Computed values

With r2SCAN meta-GGA, we obtain for K2NiP2 (Cmcm) a calculated density of 2.71 g/cm^3, an energy above the convex hull of competing phases of -35 meV atom⁻¹ and a cohesive energy (E_coh) of 3.21 eV/atom.
Calculations on Hg3CdO4 (C2/m) with r2SCAN+rVV10 yield a ΔE_f of -0.64 eV/atom.
With DFT (PBEsol), we obtain for wurtzite GaN (P63mc) (-1.5% biaxial strain in the (0001) plane) a unit-cell edge length a of 3.135 angstrom, a lattice parameter c of 5.225 angstrom, a calculated density of 6.252 g/cm^3, an avg. NN distance r_NN of 1.929 angstrom, a minimum first-shell distance around N of 1.929 angstrom and a distance from N to its farthest first-shell neighbor of 1.947 angstrom. As measured, unstrained GaN (P63mc) has a = 3.19 Å (300 K). As measured, unstrained GaN (hexagonal, P63mc) has a density of 6.1 g/cm³ (293 K).
Calculations on antifluorite disodium selenide (pressurized to 1 GPa) with DFT (PBEsol) yield a unit-cell edge length a of 6.681 angstrom, a calculated density of 2.783 g/cm^3, an avg. NN distance r_NN of 2.893 angstrom, a minimum first-shell distance around Se of 2.893 angstrom, a distance from Se to its farthest first-shell neighbor of 2.893 angstrom and a ΔV/V_0 of -3.515 %. As measured, Na2Se (C1, Fm-3m) at ambient pressure has a density of 2.625 g/cm³. As measured, Na2Se (antifluorite, Fm-3m) at ambient pressure has a = 6.823 Å.
Calculations on Ga3AlP4 (P-43m) (on the lattice of Ga3AlAs4) with GLLB-SC yield a calculated smallest direct gap of 2.183 eV.
With r2SCAN meta-GGA, we obtain for trigonal Ti3MoAl2N2 (P3m1) a cell volume per atom of 13.0 Å3/atom.
With r2SCAN+rVV10, we obtain for rhombohedral KErS2 (R-3m) a cell volume per atom of 24.9 Å3/atom. Measurements on KErS2 (R-3m) find a volume of 25.17 Å³/atom (296 K, diffraction).
With BEEF-vdW, we obtain for trigonal Li2CaO2 (P-3m1) a calculated density of 2.63 g/cm^3.
Calculations on monoclinic MoOsIr (P21/m) with r2SCAN meta-GGA yield a ΔE_f of -0.24 eV/atom.
Calculations on triclinic Ni3Ir5Al3Si5 (P1) with r2SCAN meta-GGA yield a calculated density of 11.00 g/cm^3, a cohesive energy (E_coh) of 5.93 eV/atom and a density of states at the Fermi energy of 0.07 per eV per atom.
With SCAN, we obtain for Sb substituting for Se (site 3 of 6) in WMoTeSe3 (P1) (1 in 12) (remark: doubtful: it includes the strain energy of another functional's geometry) an energy of substitution of 2.00 eV.
With r2SCAN meta-GGA, we obtain for tetragonal CsTa(BO3)2 (I41/amd) a calculated density of 4.60 g/cm^3, an energy above the convex hull of competing phases of 78 meV atom⁻¹ and a cohesive energy (E_coh) of 6.52 eV/atom.
Calculations on Co_Cu (site 3 of 3) in eta2-AlCu (substitution level 1/15) with DFT (PBEsol) yield an electronic density of states near the Fermi level (within about 0.4 eV) of 0.230 states/eV per atom.
With HSE06 hybrid DFT, we obtain for RbGe2Cl5 (Ama2) a calculated minimum direct band gap of 3.84 eV.
With DFT (PBEsol), we obtain for tetragonal CaAu2 (I4/mmm) (wavelength: 633, thickness: 10) an a* (redness/greenness) of -8, a b* value of 21, a C* value in CIELAB colour space of 22, a solar absorptance of a flat surface of 41 %, a visible light transmittance of a film 10 nm thick of 27 % and a width of the photon-energy range with indefinite permittivity of 0.00 eV.
With DFT (PBE), we obtain for LiAl (Fd-3m) (on the lattice of LiZn) an electronic density of states near the Fermi level (within about 0.2 eV) of 0.161 states/eV per atom and a mean Fermi speed of 5.345 10⁵ m/s.
With DFT (PBE), we obtain for As_S in wurtzite cadmium(II) sulfide (substitution level 1/18) a total spin magnetic moment of the cell of 1 Bohr magnetons and a maximum site-projected spin moment of 0.242 Bohr magnetons.
With r2SCAN meta-GGA, we obtain for monoclinic LiAg(SO4)2 (P21/c) (remark: without LO-TO splitting) a highest Γ-point phonon frequency of 1317 cm⁻¹.
With r2SCAN+rVV10, we obtain for a (0001)-oriented surface of trigonal Pb2TeI2 (P-3m1) a surface ionization energy (IE) calculated with a semilocal XC functional of 5.97 eV and a surface semilocal EA of 4.19 eV.
With r2SCAN+rVV10 with independent particles and HSE06's gap, we obtain for RbAu2Br6Cl (Cc) (gap: HSE06, wavelength: 589, thickness: 500) an ion-clamped dielectric constant within the independent-particle approximation (IPA) of 5.68.
Calculations on AlBN2 (Pm) (+1.8% shear strain between [010] and [100]) with rev-vdW-DF2 yield a G_VRH of 77.62 GPa, a polycrystalline Young's modulus (Hill) of 195.9 GPa, a strain-induced change in total energy of 0.288 meV atom⁻¹, a τ_shear of 0.535 GPa and a Poisson's ratio ν_H in the Hill approximation of 0.262.
With DFT (PBE), we obtain for rhombohedral Ba2BiSbO6 a cell volume per atom of 16.2 Å3/atom. Measurements on it find a volume of 15.66 Å³/atom (diffraction).
Calculations on tetragonal niobia (I4/mmm) with revPBE (remark: doubtful: it includes the strain energy of another functional's geometry) yield a ΔE_f of -2.44 eV/atom. Experiment gives Nb2O5 (phase not stated) a formation enthalpy of -1940 kJ/mol (298 K).
With r2SCAN+rVV10, we obtain for tetragonal KNaO (P4/nmm) a calculated density of 2.72 g/cm^3, an energy above the convex hull of competing phases of -5 meV atom⁻¹ and a cohesive energy (E_coh) of 2.94 eV/atom.
Calculations on tetragonal ZrHfCN (P4/mmm) with DFT (PBEsol) yield a lowest ω_opt(Γ) (< 0 if imaginary) of 186.9 cm⁻¹, a phonon resistivity ρ_ph perpendicular to c at room temperature of 13.07 μΩ-cm, a phonon contribution to the c-axis resistivity at room temperature of 11.36 μΩ-cm, a λ_ep of 0.436 and an electron mean free path at room temperature of 9.623 nm.
Calculations on C15 LaRu2 with DFT (PBEsol) yield an electronic density of states near the Fermi level (within about 0.2 eV) of 1.276 states/eV per atom, an elastic constant C11 of 156.3 GPa, an elastic constant C12 of 164.9 GPa and an elastic constant C44 of 10.28 GPa.
Calculations on half-Heusler YNiBi with r2SCAN meta-GGA yield a magnetic moment per atom of 0.00 μB/atom.
With BSE on r2SCAN, we obtain for monoclinic nitronium hexafluorobromate (P2/m) a N K-edge linear dichroism of 23.135 Mb and an E_CBM − E_peak for the first N K-edge XANES peak (BSE) of 8.8 eV.
With DFT (PBEsol), we obtain for zinc blende aluminium arsenide (uniaxially strained by -1% along [111]) (remark: without LO-TO splitting) a highest Γ-point phonon frequency of 357 cm⁻¹. Measurements on unstrained AlAs (zinc blende, F-43m) find a highest zone-centre phonon of 363 cm⁻¹ (Raman).
Calculations on triclinic NaNdTi2O6 (P-1) with r2SCAN meta-GGA (remark: 4f moments left out) yield a magnetic moment per atom of 0.00 μB/atom.
With HSE06@PBE, we obtain for monoclinic ordered Ge0.5Si0.5O2 (C2) a calculated smallest direct gap of 6.056 eV.
With EAM (force field), we obtain for Al (Fm-3m) (+1.6% biaxial strain in the (111) plane) a strain-induced change in total energy of 3.310 meV atom⁻¹ and an avg. in-plane stress (+ = tension) of 2.011 GPa.